AgTlTe (Pnma): calculated and measured properties

Entropy at 300 K
- measured: 168.8 J/(mol K) (standard entropy, 298 K, EMF against temperature)
- measured: 169 J/(mol K) (standard entropy, the lower of two values that differ by 6%, at 298 K, by electromotive force measurements)
- calculated, r²SCAN: 176.5 J/(K mol AgTlTe)
- calculated, PET-OMAD-S (machine-learned potential): 172.2 J/(K mol AgTlTe)
- calculated, GGA-PBEsol: 170.5 J/(K mol AgTlTe)

Formation energy
- measured: -62.8 kJ/mol, or -0.217 eV/atom (formation enthalpy, 298 K, EMF)
- measured: -63.59 kJ/mol, or -0.2197 eV/atom (formation enthalpy, 298 K, EMF)
- calculated, r2SCAN+rVV10: -0.243 eV/atom
- calculated, PET-MAD-S 1.6 (machine-learned potential): -0.282 eV/atom
- calculated, GGA-PBE: -0.214 eV/atom
- calculated, r²SCAN: -0.262 eV/atom
- calculated, PET-OMat-S (machine-learned potential): -0.232 eV/atom
- calculated, MACE-MPA-0 (machine-learned potential): -0.241 eV/atom
- calculated, GGA-PBEsol: -0.168 eV/atom
- calculated, HSE: -0.292 eV/atom
- calculated, SevenNet-0 (machine-learned potential): -0.248 eV/atom
- calculated, HSEsol: -0.253 eV/atom
- calculated, optB88-vdW: -0.211 eV/atom

Volume
- measured: 27.63 Å³/atom (diffraction)
- measured: 27.44 Å³/atom (diffraction)
- calculated, SevenNet-0 (machine-learned potential): 29 Å³/atom
- calculated, GGA-PBE: 28.85 Å³/atom
- calculated, GGA-PBEsol: 26.82 Å³/atom
- calculated, SevenNet-l3i5 (machine-learned potential): 29.31 Å³/atom
- calculated, MACE-MPA-0 (machine-learned potential): 29.42 Å³/atom
- calculated, PET-OMAD-S (machine-learned potential): 26.9 Å³/atom
- calculated, DFT-LDA: 26.41 Å³/atom
- calculated, r2SCAN+SOC: 28.37 Å³/atom
- calculated, r²SCAN: 28.5 Å³/atom
- calculated, optB88-vdW: 29.78 Å³/atom
- calculated, PET-OMat-S (machine-learned potential): 28.96 Å³/atom
- calculated, PET-MAD-S 1.6 (machine-learned potential): 28.54 Å³/atom
- calculated, r2SCAN+rVV10: 27.69 Å³/atom
- calculated, HSE: 28.72 Å³/atom